crystal; symmetry; system; method; volume [Å³/atom]; measured
wurtzite magnesium telluride; -; -; DFT (LDA); 32.5; volume 33.00 Å³/atom (diffraction)
CuAu-I ordered In₀.₅Ga₀.₅As; -; at 3 gigapascals; PET-MAD-S 1.6 (machine-learned potential); 24.4; -
CsO₃Br; R3m, rhombohedral; -; DFT (PBEsol); 19.7; -
O'3-sodium nickel oxide; C2/m, monoclinic; -; r²SCAN+U; 9.8; volume 9.98 Å³/atom (diffraction)
SrCo₃O₆ (strontium cobalt oxide); C2/m, monoclinic; -; DFT (r2SCAN); 11.8; -
InGaSb2; P4/mmm; -; MACE-MPA-0 (machine-learned potential); 26.5; -
Ba₂Ce₂O₅ (barium cerium oxide); Ima2, orthorhombic; -; DFT (r2SCAN); 20.0; -
Al-Ag compound AlAg; P4/nmm, tetragonal; -; EAM (force field); 16.7; AlAg (R-3m): volume 17.18 Å³/atom (diffraction)
CaAgBi; Pnma; -; DFT (r2SCAN); 26.6; -
fluorite-type niobium dihydride; Fm3̄m, cubic; -2.4% [001] uniaxial strain; DFT (r2SCAN); 7.8; unstrained NbH2 (Fm-3m): volume 7.92 Å³/atom (diffraction)
B1 lithium chloride; -; -; SevenNet-0 (machine-learned potential); 16.9; volume 17.00 Å³/atom (diffraction)
antifluorite sodium selenide; -; -; PET-OMat-S (machine-learned potential); 26.8; volume 26.31 Å³/atom (diffraction)